DFT results

AgAlSiO4 (No. 82) by DFT-r2SCAN → enthalpy of formation -2.51 eV per atom
HfZr2Ni2Pd2As4 (No. 6) by DFT-r2SCAN → enthalpy of formation -0.88 eV per atom
W7Ge3 (No. 123) by DFT-r2SCAN → enthalpy of formation 0.08 eV per atom
cesium magnesium fluoride (No. 221) by DFT-r2SCAN → enthalpy of formation -3.46 eV per atom
FeCrTeO6 (P42nm) by r²SCAN+rVV10 → enthalpy of formation -1.72 eV per atom
Am2Ti2O5S2 (No. 139) by DFT-r2SCAN → enthalpy of formation -2.95 eV per atom
LiTl2SbSe4 (No. 82) by r²SCAN+rVV10 → enthalpy of formation -0.51 eV per atom
aluminum antimonide (No. 136) by AM05 → enthalpy of formation -0.03 eV per atom [experimental value: AlSb (F-43m): formation enthalpy = -50.4 kJ/mol, or -0.2612 eV/atom (298 K, tabulated standard enthalpy)]
RuS3Cl8 (No. 2) by r²SCAN+rVV10 → enthalpy of formation -0.51 eV per atom
Na3TbY2Te6 (No. 12) by r²SCAN+rVV10 → enthalpy of formation -1.58 eV per atom
Ba3Sc2Cr2Si2O5 (I4/mmm) by SCAN → enthalpy of formation -2.31 eV per atom
MoPt7 (No. 139) by DFT-r2SCAN → enthalpy of formation -0.16 eV per atom
YNi2B2 (No. 70) by DFT-HSE06 (remark: doubtful: it includes the strain energy of another functional's geometry) → enthalpy of formation -0.39 eV per atom
Ba2MgAgZn2 (No. 72) by DFT-r2SCAN → enthalpy of formation -0.15 eV per atom
Ti2PtPd3 (No. 25) by DFT-r2SCAN (remark: doubtful: it relaxed to a cell whose proportions differ from the given one's by over 8%) → enthalpy of formation -0.74 eV per atom
NaTl2AsI6 (No. 146) by r²SCAN+rVV10 → enthalpy of formation -0.61 eV per atom
Hf2InSi2 (No. 71) by PET-OMat-S (machine-learned potential) → enthalpy of formation -0.37 eV per atom
Ca2YBiO6 (No. 14) by DFT-r2SCAN → enthalpy of formation -2.67 eV per atom
Sc3CrO6 (No. 148) by rev-vdW-DF2 → enthalpy of formation -3.35 eV per atom
Sc2Se (No. 62) by DFT-r2SCAN → enthalpy of formation -1.14 eV per atom
InNi2Al (P4/mmm) by RPA@r²SCAN → enthalpy of formation -0.38 eV per atom
K2Dy(CO3)(PO4) (No. 11) by DFT-r2SCAN → enthalpy of formation -2.57 eV per atom
BaPtBiO6 (No. 163) by DFT-r2SCAN → enthalpy of formation -1.34 eV per atom
tantalum oxytribromide (No. 12) by r²SCAN+rVV10 → enthalpy of formation -1.65 eV per atom